Computed values

Task: estimate the Boltzmann equation in r²SCAN, with Si's mass set to 65.4 result for wurtzite-derived N2SiZn (temperature: 300, grain: 20, mass of: Si, mass: 65.4).
Answer: share of the lattice thermal conductivity that is tunnelling between modes at 300 K by the Boltzmann equation in r2SCAN, with one element's mass changed 0.35 %, share of the heat-carrying phonons' scattering that is by four-phonon collisions at 300 K by the Boltzmann equation in r2SCAN, with one element's mass changed 3.0 %, free path beyond which half of the heat is carried at 300 K by the Boltzmann equation in r2SCAN, with one element's mass changed 496.7 nm, lattice thermal conductivity along a at 300 K by the Boltzmann equation in r2SCAN, with one element's mass changed 50.51 W/(m K), lattice thermal conductivity along b at 300 K by the Boltzmann equation in r2SCAN, with one element's mass changed 55.22 W/(m K) and lattice thermal conductivity along c at 300 K by the Boltzmann equation in r2SCAN, with one element's mass changed 61.51 W/(m K)

Q: What does PBEsol give for post-aragonite CCaO3 (external pressure of 6 GPa)?
A: The volume is 9.7 Å³ per atom.
Experimentally, CCaO3 (R-3c) at ambient pressure has a volume of 12.27 Å³/atom (diffraction).

Task: estimate the r2SCAN result for Co3Ni3V2 (space group Pmmm, No. 47).
Answer: colour CIELAB (L*) 86, colour CIELAB (a*) 1, colour CIELAB (b*) -1 and colour CIELAB (C*) 1

Q: What does r2SCAN give for MgRhSi3 (space group Imm2, No. 44)?
A: The reflectance (450 nm) is 58 %, the reflectance (550 nm) is 56 %, the reflectance (633 nm) is 60 % and the reflectance (650 nm) is 60 %.